[DFT-r2SCAN] ArCsZnCl3 (#9): net moment = 0.00 μB/atom
[DFT-HSE06] K2MgSbI (#194): computed least direct gap = 2.03 eV
[PBE+D3(BJ)] LiMgAs (#129), at the lattice parameters of LiMgSb: computed band gap = 0.00 eV
[PBEsol+D3] β-AgI (#186), under 2 GPa pressure: computed smallest direct gap = 1.597 eV; vs experimental value: AgI (P63mc) at ambient pressure: band gap = 2.8 eV
[DFT-HSE06] Hg3TiS2F6 (#164): computed least direct gap = 4.45 eV
[DFT-r2SCAN] RhAu2Zn2 (I4/mmm): density = 13.88 g/cm³, cohesive energy = 3.36 eV/atom, states at Fermi level = 0.23 per eV per atom
[r2SCAN+rVV10] ArAs2 (#194): energy of formation = -0.01 eV/atom
[AM05] H-phase Ti2AlN, biaxial ε_∥ = -1%, (0001) plane: volume = 12.7 Å³/atom
[r2SCAN+rVV10] NiC2N2H8(C2O4) (#12): computed least direct gap = 2.44 eV
[VASP (PBEsol with hybrid band edges)] BP with 15% BAs, doped with 10^17.3 cm⁻³ Be, grown at 900 °C with anion share 0.1 and 10^−1 bar of hydrogen, annealed at 700 °C: log10 of the holes per cm³ = 17.20, supersaturation = -0.571 eV
[PET-OMAD-S (machine-learned potential)] AlB2-type MoB2, under 5 GPa pressure: lowest optical phonon at the zone centre (negative if imaginary) = 318.5 cm⁻¹
[DFT-PBEsol] IrPdSi2 (#123): volume = 13.5 Å³/atom
[DFT-r2SCAN] MgZn2TeO6 (#146): density = 5.91 g/cm³, energy above competing phases = 20 meV/atom, cohesive energy = 4.15 eV/atom
[HSE06@PBE] rock-salt PbSe: computed band gap = 0.56 eV; vs experimental value: band gap = 0.27 eV (approximate)
[DFT-PBEsol] LiPt2 (#227): longitudinal speed of sound in a polycrystal = 4.437 km/s, transverse speed of sound in a polycrystal = 2.456 km/s, elastic Debye temperature = 320.0 K
[DFT-PBEsol] KLaS2 (#166), biaxial ε_∥ = +1.5%, (0001) plane: lowest optical phonon at the zone centre (negative if imaginary) = 93.82 cm⁻¹, mean lattice thermal conductivity at 300 K = 3.196 W/(m K), lattice thermal conductivity across the c axis at 300 K = 3.967 W/(m K), lattice thermal conductivity along the c axis at 300 K = 1.655 W/(m K), mean lattice thermal conductivity at 300 K with a single isotope of each element = 3.210 W/(m K)
[DFT-r2SCAN] fluorite-type PtGa2 (#225), sheared by +3.38% between the [110] and [001] axes: lowest optical phonon at the zone centre (negative if imaginary) = 163.4 cm⁻¹
[r2SCAN+U] Na2MoO3(SeO3) (#198): density = 3.67 g/cm³, energy above competing phases = 38 meV/atom
[r2SCAN+rVV10] Rb2Zn3O4 (110) surface (#45): surface ionization energy = 2.67 eV
[DFT-r2SCAN] Fe2P-type Pd2Si: bulk modulus = 192 GPa
[vdW-DF-cx] CuIr (#187): lowest optical phonon at the zone centre (negative if imaginary) = 99.18 cm⁻¹
[DFT-r2SCAN] ScRhSb (Pnma): width of the hyperbolic range of photon energy = 0.00 eV, chroma C* = 2, lightness L* = 73, redness a* = -1, yellowness b* = 1, least plasma energy over polarisations = 2.48 eV
[the learned potential PET-MAD, at its own relaxed structure and not DFT's] Rb2C4N3I (#187): volume in a learned potential, at its own relaxed structure = 20.02 Å³ per atom, formation energy in a learned potential, at its own relaxed structures = -0.308 eV per atom, energy above rivals in a learned potential, at its own relaxed structures = 189 meV per atom
[DFT-HSE06] Cs2BaTe2 (#164): computed band gap = 2.79 eV
[DFT-r2SCAN] Sm3PbC (Pm-3m): energy of formation = -0.62 eV/atom
[r2SCAN+rVV10] BaPb2Cl6 (#174): density = 5.40 g/cm³, energy above competing phases = 14 meV/atom, cohesive energy = 3.78 eV/atom
[MACE-MPA-0 (machine-learned potential)] GdYH2O4 (#6): shear modulus (Hill average) = 55.02 GPa, Young's modulus (Hill average) = 141.8 GPa, Poisson's ratio (Hill average) = 0.289, longitudinal speed of sound in a polycrystal = 5.771 km/s, transverse speed of sound in a polycrystal = 3.146 km/s, elastic Debye temperature = 460.8 K
[PBE+D3(BJ)] In4TeSe2S (#156), P_Se (site 2 of 2), P doping level: 25% (remark: doubtful): net spin moment of the cell = 0.141 μB, largest spin moment on one atom = 0.031 μB
[DFT-r2SCAN] SrCu2Sb2 (#129): bulk modulus = 67 GPa
[r2SCANh] RaAlSiH (#186): net moment = 0.00 μB/atom
[DFT-PBEsol] Ti2CN (#123): logarithmic mean energy of the phonons that couple = 42.8 meV, London penetration depth without defects = 40 nm, coherence length without defects = 361 nm, spread of the superconducting gap over the Fermi surface = 91 %, product of λ and the phonons' mean square energy = 1203 meV²
[DFT-r2SCAN] CaAu (Pm-3m): lowest plasma frequency of any direction = 7.09 eV, highest plasma frequency of any direction = 7.09 eV, root-mean-square Fermi velocity = 8.38 10⁵ m/s, resistivity times mean free path = 8.9 10⁻¹⁶ Ω m², resistivity times mean free path, along the best axis = 8.9 10⁻¹⁶ Ω m², resistivity times mean free path, along the worst axis = 8.9 10⁻¹⁶ Ω m²